Task: estimate the r2SCAN result for tetragonal IrMnCaP₂ [#119] (remark: metallic, and in good metals electrons carry most of the heat).
Answer: bulk over shear modulus 1.66, longitudinal sound speed 5.20 km/s, transverse sound speed 3.01 km/s, mean sound speed 3.34 km/s, Debye temperature 395 K and minimum lattice thermal conductivity 0.98 W/(m K)

Task: estimate the r2SCAN+rVV10 result for monoclinic AgNH₃Br [#11].
Answer: bulk over shear modulus 2.55, longitudinal sound speed 2.66 km/s, transverse sound speed 1.35 km/s, mean sound speed 1.51 km/s, Debye temperature 190 K and minimum lattice thermal conductivity 0.53 W/(m K)

Q: What does r2SCAN give for tetragonal SnMgTm [#139] (remark: metallic, and in good metals electrons carry most of the heat)?
A: The bulk over shear modulus is 1.50, the longitudinal sound speed is 4.16 km/s, the transverse sound speed is 2.47 km/s, the mean sound speed is 2.74 km/s, the Debye temperature is 280 K and the minimum lattice thermal conductivity is 0.60 W/(m K).

Q: What does r2SCAN give for tetragonal InZn₂Ni₃ [#123] (remark: metallic, and in good metals electrons carry most of the heat)?
A: The bulk over shear modulus is 4.40, the longitudinal sound speed is 4.72 km/s, the transverse sound speed is 1.97 km/s, the mean sound speed is 2.23 km/s, the Debye temperature is 284 K and the minimum lattice thermal conductivity is 0.88 W/(m K).

Task: estimate the r2SCAN+rVV10 result for orthorhombic Bi₂SeS₂ [#71].
Answer: bulk over shear modulus 2.75, longitudinal sound speed 3.12 km/s, transverse sound speed 1.54 km/s, mean sound speed 1.73 km/s, Debye temperature 167 K and minimum lattice thermal conductivity 0.36 W/(m K)

Q: What does r2SCAN give for rhombohedral La₆AsO₁₂ [#148] (remark: metallic, and in good metals electrons carry most of the heat)?
A: The bulk over shear modulus is 2.67, the longitudinal sound speed is 5.49 km/s, the transverse sound speed is 2.74 km/s, the mean sound speed is 3.08 km/s, the Debye temperature is 365 K and the minimum lattice thermal conductivity is 0.97 W/(m K).

Q: What does r2SCAN+U+rVV10 give for rhombohedral NiAg₆Br₁₂ [#148] (remark: metallic, and in good metals electrons carry most of the heat)?
A: The bulk over shear modulus is 3.55, the longitudinal sound speed is 3.01 km/s, the transverse sound speed is 1.36 km/s, the mean sound speed is 1.54 km/s, the Debye temperature is 154 K and the minimum lattice thermal conductivity is 0.36 W/(m K).

Task: estimate the r2SCAN result for rhombohedral Sn₆AuPd₃ [#166] (remark: metallic, and in good metals electrons carry most of the heat).
Answer: bulk over shear modulus 3.46, longitudinal sound speed 3.73 km/s, transverse sound speed 1.70 km/s, mean sound speed 1.92 km/s, Debye temperature 203 K and minimum lattice thermal conductivity 0.50 W/(m K)

Task: estimate the r2SCAN result for aluminogermanate sodalite Al₃Li₄Ge₃O₁₂I.
Answer: bulk over shear modulus 1.89, longitudinal sound speed 5.50 km/s, transverse sound speed 3.06 km/s, mean sound speed 3.41 km/s, Debye temperature 417 K and minimum lattice thermal conductivity 1.1 W/(m K)

Task: estimate the r2SCAN result for LaCu2 [P6/mmm] (remark: metallic, and in good metals electrons carry most of the heat).
Answer: bulk over shear modulus 4.22, longitudinal sound speed 3.65 km/s, transverse sound speed 1.55 km/s, mean sound speed 1.75 km/s, Debye temperature 190 K and minimum lattice thermal conductivity 0.50 W/(m K)

When UN (Fm-3m) is measured, the longitudinal speed of sound is 4.8 km/s (corrected to zero porosity, by ultrasonic pulse-echo, on a polycrystal) and the transverse speed of sound is 2.75 km/s (polycrystal, ultrasonic pulse-echo). When UN (rock-salt, Fm-3m) is measured, the Debye temperature is 366 K.
Task: estimate the r2SCAN result for rhombohedral uranium mononitride [#166] (remark: metallic, and in good metals electrons carry most of the heat).
Answer: bulk over shear modulus 2.06, longitudinal sound speed 4.69 km/s, transverse sound speed 2.55 km/s, mean sound speed 2.84 km/s, Debye temperature 345 K and minimum lattice thermal conductivity 0.90 W/(m K)

Q: What does r2SCAN+U give for rhombohedral HfMnF₆ [#148]?
A: The bulk over shear modulus is 0.48, the longitudinal sound speed is 2.57 km/s, the transverse sound speed is 1.91 km/s, the mean sound speed is 2.06 km/s, the Debye temperature is 242 K and the minimum lattice thermal conductivity is 0.56 W/(m K).

Task: estimate the r2SCAN result for cubic Ni₂₀Hf₃B₆ [#225] (remark: metallic, and in good metals electrons carry most of the heat).
Answer: bulk over shear modulus 2.54, longitudinal sound speed 6.09 km/s, transverse sound speed 3.09 km/s, mean sound speed 3.47 km/s, Debye temperature 476 K and minimum lattice thermal conductivity 1.5 W/(m K)

Q: What does r2SCAN+rVV10 give for tetragonal ZnHgTe₂ [#122]?
A: The bulk over shear modulus is 2.55, the longitudinal sound speed is 3.23 km/s, the transverse sound speed is 1.64 km/s, the mean sound speed is 1.84 km/s, the Debye temperature is 174 K and the minimum lattice thermal conductivity is 0.37 W/(m K).

Q: What does r2SCAN give for orthorhombic Sn₂Mg₃CuS₈ [#44]?
A: The bulk over shear modulus is 3.07, the longitudinal sound speed is 5.27 km/s, the transverse sound speed is 2.51 km/s, the mean sound speed is 2.82 km/s, the Debye temperature is 306 K and the minimum lattice thermal conductivity is 0.76 W/(m K).

Q: What does r2SCAN give for tetragonal Pt₂ZrScCa [#119] (remark: metallic, and in good metals electrons carry most of the heat)?
A: The bulk over shear modulus is 3.61, the longitudinal sound speed is 4.14 km/s, the transverse sound speed is 1.86 km/s, the mean sound speed is 2.10 km/s, the Debye temperature is 220 K and the minimum lattice thermal conductivity is 0.54 W/(m K).